First-principles data

[DFT-HSE06] monoclinic AcTe2 (space group P21/c): calculated band gap Eg = 0.3 eV
[DFT-PBEsol] hexagonal CNb2Si (space group P63/mmc): calculated band gap Eg = 0.0 eV
[DFT (LDA)] tetragonal AuCuPd6 (space group P4/mmm), -2.4% uniaxial strain along [001]: calculated band gap Eg = 0.0 eV
[DFT-HSE06] monoclinic Br6CeY (space group C2/m): calculated band gap Eg = 4.3 eV
[DFT-HSE06] monoclinic Na3O4Ta (space group P2/c): calculated band gap Eg = 6.3 eV
[r²SCANh] Tl2SnS3 (space group C2/m): calculated band gap Eg = 1.7 eV; vs experimental value: band gap = 1.44 eV (monoclinic)
[DFT-HSE06] In0.892Al0.108P (space group F-43m), random alloy: calculated band gap Eg = 1.7 eV
[DFT-HSE06] LiTlSnS2 (space group C2/m): calculated band gap Eg = 0.9 eV
[HSEsol+SOC] LiInRuH6 (space group P312): calculated band gap Eg = 2.6 eV
[DFT-r2SCAN] monoclinic Ag2Au3Ga (space group C2/c): calculated band gap Eg = 0.0 eV
[DFT-HSE06] C15H12N4O2 (space group P-1): calculated band gap Eg = 2.8 eV
[DFT-HSE06] ScP0.25V0.75O4 (space group I41/amd), random mixed crystal: calculated band gap Eg = 4.3 eV
[HISS] monoclinic Ca2InPt2 (space group C2/c), (010) facet, 11.3 Å film: calculated band gap Eg = 0.0 eV
[DFT-HSE06] TbMn2O5 (space group Pbam) (remark: 4f levels left out): calculated band gap Eg = 3.1 eV; vs experimental value: band gap = 1.4 eV (orthorhombic RMn2O5 type, optical spectroscopy)
[HSE12s+SOC] ScTe4, thin film exposing the (100) face, about 13 Å thick, with S for the outermost Te: calculated band gap Eg = 0.0 eV
[HISS+SOC] orthorhombic CNbV2 (space group Cmcm): calculated band gap Eg = 0.0 eV